According to r2SCAN+rVV10, C10H11BrO (P21) has a volume of 9 Å³/atom. In experiments on C10H11BrO (P21), the volume is 9.86 Å³/atom (100 K, diffraction).

According to r2SCAN+rVV10 with HSE06 band edges, hydrogen in an interstitial position in CsNaTe (P4/nmm, No. 129) (in the growth that favours it most) has a formation energy with Fermi level in mid gap of 2.10 eV.

At the r2SCAN+rVV10 level, Cs4LiCa3Br12 (Im-3m, No. 229) shows a states at the Fermi level of 0.65 per eV per atom.

At the DD-r2SCANH level, MgS (P63/mmc, No. 194) shows an excess of the least direct gap over the band gap by DD-r2SCANH of 0.00 eV.

According to r2SCAN+rVV10, Sr2HfS4 (Pbam) has a mean phonon frequency (Sr) of 125 cm-1, a mean phonon frequency (Hf) of 101 cm-1 and a mean phonon frequency (S) of 234 cm-1.

At the r2SCAN level, In5SnSb3Te (P1, No. 1) shows a density of 5.51 g/cm³, an energy above competing phases of 5 meV/atom, a cohesive energy of 2.76 eV/atom and a states at Fermi level of 0.00 per eV per atom.

At the r2SCAN level, CrFe4Rh (F-43m, No. 216) shows a magnetisation of 1.17 T and a spin polarisation at Fermi level of -42 %.

According to r2SCAN+rVV10, HfIrSiTe6 (P2/m, No. 10) has a density of 7.18 g/cm³, an energy above competing phases of 50 meV/atom, a cohesive energy of 4.26 eV/atom and a states at Fermi level of 0.19 per eV per atom.

According to r2SCAN, Pd13In9 (C2/m, No. 12) has a resistivity times mean free path along worst axis of 19.2 ×10⁻¹⁶ Ω m².

According to r2SCAN, PdAu2F8 (P21/c, No. 14) (at 300 K) has a cubic forces at classical thermal displacements percent of harmonic of 18, a four phonon percent of heat carrying phonons scattering of 13 and a tunnelling percent of conductivity of 12.

At the r2SCAN level, NaCuS2 (C2/m) shows a volume of 21 Å³/atom.

At the r2SCAN level, Ba2Be2HfO6 (R-3m, No. 166) shows a mean electron effective mass of 1.40 m_e.

At the r2SCAN with HSE06 band edges level, magnesium at the copper position in La3Cu3Sb4 (I-43d, No. 220) shows a transition level above valence band (+1/0) of 0.53 eV and a transition level below conduction band (+1/0) of 0.01 eV.

At the r2SCAN+U level, Na3GaCr2O6 (C2/m, No. 12) shows an energy above hull of 7 meV/atom and a density of 4.60 g/cm³.

According to r2SCAN, YCuSnS3 (P21/m, No. 11) has an energy above hull of 27 meV/atom, a cohesive energy of 4.57 eV/atom, a density of 4.60 g/cm³ and a formation energy with spin-orbit coupling of -1.204 eV/atom.

According to r2SCAN, a self-trapped hole (STH) in Ba3P6O6N8 (P-3, No. 147) has a trapping energy of 0.23 eV, a level above valence band of 1.32 eV and a distortion energy of 1.09 eV.